Calculated properties

Q: What does a photodiode's simulation (drift-diffusion, with HSE06's gap and AMSET on r²SCAN's bands) give for monoclinic Ce1 Se3 Tl2 (space group P2_1/m, No. 11)?
A: The PD bandwidth is 0.73 GHz, the bandwidth × quantum efficiency is 0.73 GHz, the photocurrent density at saturation is 57.7 A/cm² and the quantum efficiency η at λ = 530 nm is 100 %.

Task: estimate the HSE result for monoclinic Ca2 Co1 O6 Te1 (space group P2_1/c, No. 14).
Answer: maximum absolute site-projected moment within Co spheres 2.63 μ_B
Experimentally, it has an ordered moment of 2.37 μB (for Co, 2.2 K, neutron powder diffraction).

Q: What does r²SCAN give for cubic ordered Zr0.5Hf0.5Zn2 (space group F-43m, No. 216) (remark: without LO-TO splitting)?
A: The highest optical phonon frequency at Γ is 275 cm-1.

Task: estimate the r²SCAN result for CaGe(BO3)2 (space group R-3).
Answer: G 75.2 GPa, modulus of elasticity in tension 192 GPa, negative ratio of transverse to axial strain 0.28, density 3.82 g cm⁻³, bulk modulus B 134 GPa and universal anisotropy index A^U 1.7

Q: What does r²SCAN give for orthorhombic Al4 O9 Sb2 (space group Pbam, No. 55)?
A: The atomic volume is 11.7 Å³ per atom.

Q: What does r²SCAN with HSE06 band edges give for Cl_O in monoclinic Ba2 O3 Zn1 (space group C2/c, No. 15) (at (0.18, 0.33, 0.87), Wyckoff 8f) (remark: further charges may be stable)?
A: The E(+/-) - E_VBM is 3.93 eV and the E_CBM - E(+/-) is 0.48 eV.

Task: estimate the r²SCAN result for orthorhombic Hf1 Rh2 Sn2 (space group Pmmn, No. 59).
Answer: resistivity–mean free path product along the worst axis 94.4 ×10⁻¹⁶ Ω m²

Q: What does r²SCAN+rVV10 with HSE06 band edges give for an orthorhombic Ca3SiO(110)/zircon-type ZrSiO4(100) heterostructure?
A: The valence band step from the substrate to the film is 5.23 eV and the conduction band step from the substrate to the film is -0.709 eV.

Task: estimate the r²SCAN result for orthorhombic ordered HfSn0.5Ge0.5O4 (space group Cmmm, No. 65).
Answer: atomic volume 11.6 Å³ per atom

Q: What does r²SCAN give for tetragonal Ge1 Ni2 Si1 Y1 (space group I4mm, No. 107)?
A: The R at λ = 450 nm is 39 %, the R at λ = 550 nm is 37 %, the R at λ = 633 nm is 44 % and the R at λ = 650 nm is 46 %.

Q: What does r²SCAN give for orthorhombic Ni1 Pt3 V2 (space group Cmmm, No. 65)?
A: The net spin moment is 0.00 Bohr magnetons per atom.

Task: estimate the r²SCAN result for rhombohedral Al4 As4 Cd1 S1 (space group R3m, No. 160).
Answer: atomic volume 23.3 Å³ per atom

Task: estimate the r²SCAN result for hexagonal Au1 Hf3 Sb2 Zr3 (space group P-62m, No. 189).
Answer: 5s-projected electron count per Sb site in the occupied bands 1.4, centroid of the occupied Sb 5s PDOS (EF = 0) -10.37 eV, 5p-projected electron count per Sb site in the occupied bands 3.6 and centroid of the occupied Sb 5p PDOS (EF = 0) -3.75 eV

Task: estimate the r²SCAN + spin-orbit coupling result for p-type conduction in tetragonal ordered Ba0.5Sr0.5AgSF (space group P4mm, No. 99).
Answer: Seebeck coefficient S at T = 900 K and doping concentration 1e+18 cm⁻³ 736 uV/K, Seebeck coefficient S at T = 900 K and doping concentration 1e+19 cm⁻³ 538 uV/K, Seebeck coefficient S at T = 900 K and doping concentration 1e+20 cm⁻³ 340 uV/K and Seebeck coefficient S at T = 900 K and doping concentration 1e+21 cm⁻³ 144 uV/K

Task: estimate the DFT-LDA result for La3YO (space group Pm-3m) (at 1.5 GPa).
Answer: lowest Γ-point phonon frequency excluding acoustic modes (imaginary reported as negative) 91.29 cm-1

Q: What does r²SCAN give for monoclinic In1 Pd2 Sn1 Sr1 (space group P2_1/m, No. 11)?
A: The interband ε2 at 3 eV is 5.7 and the interband ε2 at 5 eV is 5.2.

Q: What does r²SCAN+rVV10 with HSE06 band edges give for a rhombohedral Ba2NF(10-14)/tetragonal Ca2ZnN2(001) heterostructure?
A: The valence band step from the substrate to the film is -0.0947 eV and the conduction band step from the substrate to the film is 0.145 eV.

Q: What does r²SCAN with HSE06 band edges give for Va_Zn in orthorhombic zinc gallate (ZnGa2O4) (space group Imma, No. 74) (remark: further charges may be stable)?
A: The zero-phonon line (ZPL) for electron capture at q = -1 is 2.18 eV, the relaxation energy E_rel (electron capture, initial charge -1) is 0.92 eV, the average vibrational quantum for electron capture by a centre of charge -1 is 55 meV, the lower bound on the Huang–Rhys factor S for electron capture in charge state -1 is 16.7, the classical nonradiative multiphonon (NMP) barrier for electron capture in charge state -1 is 0.43 eV and the luminescence peak if a centre of charge -1 captures an electron radiatively is 1.26 eV.

Task: estimate the r²SCAN result for orthorhombic Cu1 N1 Sr2 (space group Cmcm, No. 63).
Answer: L* (CIELAB colour) 71, CIELAB a* -1, yellowness (b*) 6 and C*ab 6

Task: estimate the r²SCAN+rVV10 result for La6InBi2Te3 (space group C2/m).
Answer: In-site Vzz 7.34 ×10²¹ V/m², asymmetry parameter of the electric field gradient at In 0.13, magnitude of the In quadrupole coupling constant 137 MHz, highest NQR transition frequency for In 22.8 MHz, Bi-site Vzz 4.47 ×10²¹ V/m² and asymmetry parameter of the electric field gradient at Bi 0.11

Task: estimate the r²SCAN+rVV10 result for monoclinic C12H14Br2CuN2 (space group P2_1/c, No. 14).
Answer: formation enthalpy -0.10 eV per atom

Task: estimate the r²SCAN+U+rVV10 result for rhombohedral Cl6 In2 Mn1 Sn1 (space group R-3, No. 148).
Answer: Mn-site Vzz 0.049 ×10²¹ V/m², asymmetry parameter of the electric field gradient at Mn 0.06, magnitude of the Mn quadrupole coupling constant 0.395 MHz, highest NQR transition frequency for Mn 0.118 MHz, In-site Vzz 0.64 ×10²¹ V/m² and asymmetry parameter of the electric field gradient at In 0.00

Q: What does r²SCAN give for monoclinic N1 O1 Zr4 (space group C2/c, No. 15)?
A: The intraband plasma frequency is 3.27 eV, the rms Fermi velocity ⟨v_F²⟩^(1/2) is 3.25 ×10⁵ m/s, the interconnect figure of merit ρλ is 16.0 ×10⁻¹⁶ Ω m², the ħω_p,min is 2.44 eV, the largest intraband plasma frequency is 3.72 eV and the ρλ product along the best axis is 13.5 ×10⁻¹⁶ Ω m².

Q: What does r²SCAN give for trigonal Pb1 S3 Sn2 (space group P-3m1, No. 164) ([1-100] axis strained uniaxially by -1.5%)?
A: The cell parameter a is 4.106 Å, the lattice parameter c is 10.22 Å, the density is 5.963 g cm⁻³, the mean nearest-neighbour (NN) spacing is 2.908 Å, the shortest S–X distance (X in the first shell) is 2.894 Å and the distance from S to its farthest first-shell neighbor is 2.976 Å.